With DFT-r2SCAN, we obtain for cubic AsMgZr₃ (Pm-3m) an average DOS within approximately ±0.2 eV of the Fermi level of 0.703 states/eV per atom, a G_VRH of 41.95 GPa, a VRH-averaged elastic modulus E of 109.1 GPa, an elastic stiffness coefficient c11 of 226.1 GPa, an elastic stiffness coefficient c12 of 23.52 GPa and an elastic stiffness coefficient c44 of 21.02 GPa.
Calculations on trigonal Mo₃Nb₄V₂ (P-3m1) (biaxial ε∥ = -2%, (0001) plane) with DFT-PBEsol yield an average DOS within approximately ±0.2 eV of the Fermi level of 0.986 states/eV per atom and an avg. in-plane stress (+ = tension) of -3.694 GPa.
With HSE12s, we obtain for orthorhombic ordered Ta₀.₅Nb₀.₅P (Pmm2) (biaxial ε∥ = +0.75%, (010) plane) an average DOS within approximately ±0.2 eV of the Fermi level of 0.079 states/eV per atom, an E_strain of 1.942 meV/atom and an avg. in-plane stress (+ = tension) of 2.631 GPa.
With DFT-r2SCAN, we obtain for the (001) surface plane of tetragonal CrIr₄ (I4/m) (5.7 Å slab) an average DOS within approximately ±0.2 eV of the Fermi level of 0.996 states/eV per atom, a near-EF spin polarization of 15.58 % and a maximum site-projected spin moment of 3.441 μ_B.
Calculations on tetragonal CuPd₂Zr (I4/mmm) with DFT-PBEsol yield an average DOS within approximately ±0.2 eV of the Fermi level of 0.384 states/eV per atom, a mean Fermi speed of 5.223 10⁵ m/s, a G_VRH of 68.29 GPa, a VRH-averaged elastic modulus E of 181.8 GPa, an elastic stiffness coefficient c11 of 229.3 GPa and an elastic stiffness coefficient c12 of 161.2 GPa.
Calculations on famatinite-type AsCu₃Se₄ with WC yield an average DOS within approximately ±0.2 eV of the Fermi level of 0.342 states/eV per atom.
Calculations on tetragonal ordered MnRu₂Si₀.₅Ge₀.₅ (P4/mmm) (fixed Mn₂Co₄SiGe cell) with MS0 yield an average DOS within approximately ±0.2 eV of the Fermi level of 0.453 states/eV per atom, a near-EF spin polarization of 98.46 % and a maximum site-projected spin moment of 2.960 μ_B.
Calculations on cubic C₄Nb₃Ti (Pm-3m) (fixed Nb₃CrC₄ cell) with DFT (LDA) yield an average DOS within approximately ±0.2 eV of the Fermi level of 0.318 states/eV per atom.
With rVV10, we obtain for orthorhombic FeMnPt₂ (Pmmm) (remark: not the ground state) an average DOS within approximately ±0.2 eV of the Fermi level of 0.914 states/eV per atom, a mean Fermi speed of 3.336 10⁵ m/s, a near-EF spin polarization of -32.08 %, a G_VRH of 65.66 GPa, a VRH-averaged elastic modulus E of 174.1 GPa and a maximum site-projected spin moment of 3.676 μ_B.
Calculations on monoclinic AlGe₂Ir₃Mo₂W (Pm) with DFT-HSE06 yield an average DOS within approximately ±0.2 eV of the Fermi level of 0.584 states/eV per atom.
Calculations on orthorhombic CoIr₂W (Cmcm) with DFT-r2SCAN yield an average DOS within approximately ±0.2 eV of the Fermi level of 0.809 states/eV per atom.
Calculations on the (111) surface plane of cubic CIn₂Y₆ (Fm-3m) (11.2 Å slab) with r²SCAN+D3(BJ)-ATM+SOC yield an average DOS within approximately ±0.2 eV of the Fermi level of 0.646 states/eV per atom.
Calculations on rhombohedral N₂SrTa (R-3m) (fixed CaTaN₂ cell) with HISS yield an average DOS within approximately ±0.2 eV of the Fermi level of 0.253 states/eV per atom and a mean Fermi speed of 7.303 10⁵ m/s.
With LDA (VWN), we obtain for ScNbCu4Ga2 (P4/mmm) an average DOS within approximately ±0.2 eV of the Fermi level of 0.682 states/eV per atom.
With WC, we obtain for rhombohedral IrNiSi₄ (R-3m) (uniaxially strained by +1.6% along [0001], zero transverse strain) an average DOS within approximately ±0.2 eV of the Fermi level of 0.224 states/eV per atom.
With DFT-r2SCAN, we obtain for tetragonal Mn₂NiPd (P4/nmm) (remark: not the ground state; doubtful: it relaxed to a cell whose proportions differ from the given one's by over 8%) an average DOS within approximately ±0.2 eV of the Fermi level of 0.549 states/eV per atom, a near-EF spin polarization of -47.29 %, a maximum site-projected spin moment of 4.009 μ_B and an atomic orbital magnetic moment (most magnetic element) of 0.012 μ_B.
Calculations on triclinic Ag₆Au₂Mn (P-1) with DFT-HSE06 yield an average DOS within approximately ±0.2 eV of the Fermi level of 0.253 states/eV per atom, a near-EF spin polarization of -7.20 % and a maximum site-projected spin moment of 4.550 μ_B.
With DFT-r2SCAN, we obtain for Ta5W2 (C2/m) (-1.5% biaxial strain in the (001) plane) an average DOS within approximately ±0.2 eV of the Fermi level of 0.866 states/eV per atom, an E_strain of 9.338 meV/atom and an avg. in-plane stress (+ = tension) of -5.790 GPa.
Calculations on monoclinic Al₅CoCu₄ (C2/m) with DFT-PBEsol yield an average DOS within approximately ±0.2 eV of the Fermi level of 0.328 states/eV per atom.
Calculations on hexagonal AlPtV (P6₃/mmc) (fixed MnPtAl cell) with AM05+SOC yield an average DOS within approximately ±0.2 eV of the Fermi level of 1.185 states/eV per atom, a maximum site-projected spin moment of 0.395 μ_B and a magnitude of the largest atomic orbital magnetic moment of 0.014 μ_B.
Calculations on full-Heusler HfNi2Sn (Fm-3m) with rSCAN yield an average DOS within approximately ±0.2 eV of the Fermi level of 0.487 states/eV per atom and a mean Fermi speed of 4.241 10⁵ m/s.
With PBEsol+SOC, we obtain for hexagonal PbSc₃ (P6₃/mmc) an average DOS within approximately ±0.2 eV of the Fermi level of 1.960 states/eV per atom.
With DFT-r2SCAN, we obtain for Nb (Im-3m) an average DOS within approximately ±0.2 eV of the Fermi level of 1.472 states/eV per atom, a mean Fermi speed of 5.780 10⁵ m/s, a VRH-averaged elastic modulus E of 78.45 GPa, an elastic stiffness coefficient c11 of 254.7 GPa and an elastic stiffness coefficient c12 of 137.8 GPa. In the lab, Nb (Im-3m) shows a Young's modulus of 104.9 GPa (bcc, polycrystal, 298 K), a C11 of 245 GPa (bcc) and a C12 of 134 GPa (single crystal, 300 K).
With DFT-HSE06, we obtain for tetragonal As₃Ir₄MnNd₂ (P-4m2) an average DOS within approximately ±0.2 eV of the Fermi level of 0.300 states/eV per atom, a near-EF spin polarization of -6.66 % and a maximum site-projected spin moment of 3.833 μ_B.